Crystal & Symmetry & Case & Theory & Remark & Volume [Å³ per atom] & expt. \\
\hline
MoMnSb2 & P-3m1 & - & r2SCAN+rVV10 & - & 22.5 & - \\
BiNbSe4 & P63/mmc & - & r2SCAN+rVV10 & - & 25.4 & - \\
Y3Cu2Ge3 & Cmcm, no. 63 & - & r2SCAN & - & 19.6 & - \\
MgSi23 & Pm-3n, no. 223 & - & r2SCAN & - & 22.1 & - \\
orthorhombic SiSe2 & Ibam & - & B3LYP & it relaxed far from the starting structure & 88.7 & volume 28.25 Å³/atom (diffraction) \\
Mg4Cu2In3 & C2/m, no. 12 & - & r2SCAN & - & 20.0 & - \\
Ti8Si2C3N3 & P-3m1 & - & r2SCAN & - & 11.2 & - \\
Zr2NbReS8 & Imm2, no. 44 & - & rVV10 & - & 20.8 & - \\
YLuZr6Cu4 & I4mm, no. 107 & - & HSEsol & - & 19.8 & - \\
TiClI3 & P63mc, no. 186 & at 6 GPa & optB88-vdW & - & 30.9 & - \\
SrCuSi & P63/mmc, no. 194 & - & HSE06 & - & 23.0 & - \\
YAuZn4 & Cmcm, no. 63 & - & r2SCAN & - & 17.8 & - \\